First-principles data

C3H5N9 in P-1, triclinic (-3% biaxial strain parallel to (001)) was studied in r2SCAN+D3(BJ), where its calculated direct gap Eg,dir equals 3.651 eV.

CdZn5S6 in P-4m2 was studied in TASK, where its calculated direct gap Eg,dir equals 3.452 eV.

NbCoCuIn in F-43m, cubic was studied in HSE06 hybrid DFT, where its calculated direct gap Eg,dir equals 1.058 eV.

In the lab, NaBiS2 (alloy, Fm-3m) shows a band gap of 1.4 eV (nanostructure, optical absorption). NaBiS2 in R3m, rhombohedral was studied in DD-RSH-CAM, where its calculated direct gap Eg,dir equals 2.361 eV.